Calculated properties

When K₂CuCr₂O₈·2H₂O (space group P1̄, no. 2) is calculated with r²SCAN+U, the unsigned quadrupole coupling constant (QCC) of Cu is 101 MHz, the highest pure quadrupole resonance frequency of copper is 50.5 MHz, the Vzz at the Cr nucleus is -1.35 ×10²¹ V/m², the η of the EFG at Cr is 0.39, the unsigned quadrupole coupling constant (QCC) of Cr is 4.89 MHz and the highest pure quadrupole resonance frequency of chromium is 2.50 MHz. We ran DFT-r2SCAN on HfOS (hafnium oxysulfide) (space group P2₁3, no. 198) and found that its cell volume per atom is 15.3 Å^3/atom. When wurtzite zinc(II) oxide is calculated with r²SCAN with spin–orbit coupling (remark: The undoped crystal's own electrons and holes change the coefficient by 10 μV/K or more up to 10¹⁸ per cm³ at 900 K, and the second set's often at heavier doping and lower temperature too. Those values hang on the gap, and on giving electrons and holes the same relaxation time. r2SCAN usually makes a gap too narrow. HSE06 gives these bands a gap of 2.52 eV), the σa/τ (undoped, 900 K) is 0.0046 ×10¹⁸ per Ω m s and the intrinsic c-axis conductivity per unit relaxation time (σc/τ) at T = 900 K is 0.0046 ×10¹⁸ per Ω m s. We ran DFT-r2SCAN on Ca₆Ga₅Al (space group Cmmm, no. 65) and found that its interband ε2 at 0.5 eV is 7.8, its interband ε2 at 0.75 eV is 9.0, its interband ε2 at 1 eV is 12, its interband ε2 at 1.25 eV is 15, its interband ε2 at 1.5 eV is 20 and its interband ε2 at 2 eV is 12. When a TiC (100) contact on Th₃P₄ (100) is calculated with r²SCAN+rVV10 with HSE06 band edges (remark: this method failed a lab check: a barrier's change between two metals on one substrate), the n-type barrier height is -0.288 eV and the p-type barrier height is 0.834 eV. When Fr₂ZrS₃ (space group Cmcm, no. 63) is calculated with DFT-HSE06, the computed bandgap is 2.76 eV. When Cs₂NaMnF₆ (space group C2/m, no. 12) (temp. 300 K) is calculated with r²SCAN+U, the a-axis lattice thermal conductivity of a single 100 nm grain is 0.91 W/m·K, the lattice contribution to the thermal conductivity along b within one grain of size 100 nm is 0.90 W/m·K and the grain-interior phonon thermal conductivity parallel to c at 100 nm grain size is 0.84 W/m·K. We ran DFT-r2SCAN on ScTa₄B₆ (space group Cmmm, no. 65) and found that its 3d-projected local density of states at the Fermi level per eV per scandium atom is 0.24, its 5d-projected local density of states at the Fermi level per eV per tantalum atom is 0.32 and its 2p-projected local density of states at the Fermi level per eV per boron atom is 0.045. When La2Rh3As (space group R-3m) is calculated with DFT-r2SCAN, the mean Bader effective charge QB of La is 1.32 e, the mean Bader effective charge QB of Rh is -0.71 e and the mean Bader effective charge QB of As is -0.51 e. We ran r²SCAN with spin–orbit coupling on holes in Sr2Sb2O2Te3 (space group C2/m) (remark: The undoped crystal's own electrons and holes change the coefficient by 10 μV/K or more up to 10¹⁹ per cm³ at 600 K and up to 10¹⁹ at 900 K, and the second set's often at heavier doping and lower temperature too. Those values hang on the gap, and on giving electrons and holes the same relaxation time. r2SCAN usually makes a gap too narrow. HSE06 gives these bands a gap of 0.53 eV) and found that its highest power factor normalised by the relaxation time at 300 K is 6.4 ×10¹⁰ W/(m K² s). When substitutional Fe on the Al site (Fe(Al)) in amorphous O₀.₆Al₀.₄ (arithmetic mean over sites) is calculated with DFT-r2SCAN (remark: the same calculation in HSE06 failed its lab check; a learned potential made the glass), the trap level Et − Ev (+1/0) is 0.46 eV, the trap level Et − Ev (0/−1) is 3.02 eV and the trap level Et − Ev (−1/−2) is 4.79 eV. When Bi4Te5 (space group P-3m1) is calculated with r²SCAN+rVV10, the formation energy is -0.25 eV/atom. Experimentally, Bi4Te5 (P-3m1) has a formation enthalpy of -0.1718 eV/atom (powder, 298 K, EMF of concentration cells). When SnV4O12 (space group C2) is calculated with DFT-r2SCAN, the cell volume per atom is 14.7 Å^3/atom. We ran r²SCAN+rVV10 on NiSO₃·5H₂O (space group P1, no. 1) (remark: the magnetic order is undecided) and found that its maximum magnetic moment on an individual atom is 1.69 μB, its saturation magnetic polarisation Js is 0.15 T and its energetic preference for ferromagnetism over the lowest-lying alternative ordering is 0.0 meV per magnetic atom. We ran r²SCAN+rVV10 on Cm AlGa3N4(010) [wurtzite (11-20)] on Cmc21 Bi2SiO5(100) and found that its closest atomic contact across the interface is 1.79 Å. When SrV₂O(PO₄)₂ (space group Pnma, no. 62) is calculated with r²SCAN+U, the root mean square displacement (RMSD) of Sr along the crystallographic a axis at 298 K is 0.085 Å, the rms displacement of Sr along the b axis at 298 K is 0.078 Å, the Sr c-axis RMS displacement at 298 K is 0.125 Å, the root mean square displacement (RMSD) of V along the crystallographic a axis at 298 K is 0.066 Å, the rms displacement of V along the b axis at 298 K is 0.063 Å and the V c-axis RMS displacement at 298 K is 0.076 Å.